1. ordered MgCl1.5Br0.5 [Pmm2]: HSE06+D3(BJ) electron effective mass m* 0.37 m_e
2. Li2S3Si [Cmc21]: HSE06 density 1.961 g cm⁻³, mean NN distance 2.200 Å, a-axis length 11.61 Å, unit-cell edge length b 6.757 Å, lattice parameter c 5.964 Å, ⟨dNN⟩ (Li site, 4-fold coordination) 2.450 Å [expt.: density 1.97 g/cm³ (equilibrium orthorhombic, calculated from lattice parameters), a = 11.664, b = 6.735, c = 5.926 Å (300 K, powder X-ray diffraction, on the paper's own axes)]
3. BeCu2O2 [I4/mmm]: r2SCAN density 4.32 g cm⁻³, energy above the convex hull of competing phases 129 meV atom⁻¹
4. La2Pd3RhSi4 [P-4m2]: r2SCAN real part of the relative permittivity at 633 nm -2.4, imaginary permittivity ε″ at 633 nm 15
5. Ga3Ni2RhZr3 [P-62m]: r2SCAN (remark: metallic, and in good metals electrons carry most of the heat) K/G 2.31, vl 5.53 km s⁻¹, transverse speed of sound 2.90 km s⁻¹, average sound velocity 3.24 km s⁻¹, Debye temperature θD 383 K, minimum lattice contribution to the thermal conductivity 0.99 W/(m K)
6. Sn2Se3 (tin sesquiselenide) [Pnma], Mössbauer signal from 119Sn nuclei: r2SCAN+rVV10 average Mössbauer isomer shift (IS) referenced to CaSnO3 or SnO2 2.42 mm/s
7. W7MoSe16 [P-6m2]: r2SCAN+rVV10 % change in a per 1% change in cell volume 0.13, Δc/c0 in percent at a ΔV/V0 of 1% 0.75
8. half-Heusler NiSbY(111) slab, top layer Sb, then Ni and, on the other side, top layer Y, then Ni: r2SCAN mean surface excess energy per unit area 1.64 J/m2, average of the principal surface stresses (mean of both faces, tension positive) 1.3 N/m
9. NaO6OsYb2 [Pmn21]: r2SCAN shortest Os–O bond length 1.92 Å, shortest Na–O bond length 2.14 Å, shortest Yb–O bond length 2.20 Å
10. CsMo6Te7 [R-3]: r2SCAN+rVV10 cesium electric field gradient (Vzz) 3.02 ×10²¹ V/m², quadrupole asymmetry parameter for cesium 0.00, absolute value of eQV_zz/h at the cesium nucleus 0.250 MHz, highest Cs NQR frequency 0.054 MHz
11. Mn3Pb [P63/mmc], at 2 GPa: r2SCAN C13 41.00 GPa, C33 139.3 GPa, C44 50.76 GPa, maximum local spin moment 3.973 μ_B, ν_VRH 0.222, isotropic aggregate VP 3.705 km s⁻¹
12. Mg2Pt4Si3Zn [P-4m2]: r2SCAN shortest Pt–Si bond length 2.30 Å, shortest Pt–Zn bond length 2.54 Å, shortest Mg–Pt bond length 2.89 Å